Computed values

CrB-type CaSi, -2% [100] uniaxial strain / DFT-HSE06 / mean atomic volume: 23 Å³/atom [lab value: unstrained CaSi (Cmcm): volume = 24.22 Å³/atom (diffraction)]
Nb4TiGe3 in I4/mcm / DFT-r2SCAN / mean atomic volume: 16 Å³/atom
Y4COS2 in P2/m / DFT-r2SCAN / mean atomic volume: 18 Å³/atom
VPbO2H in P4/mmm / DFT-HSE06 (remark: not the ground state) / mean atomic volume: 12 Å³/atom
Ga4AuIr3Ca2 in P-4m2 / DFT-r2SCAN / mean atomic volume: 18 Å³/atom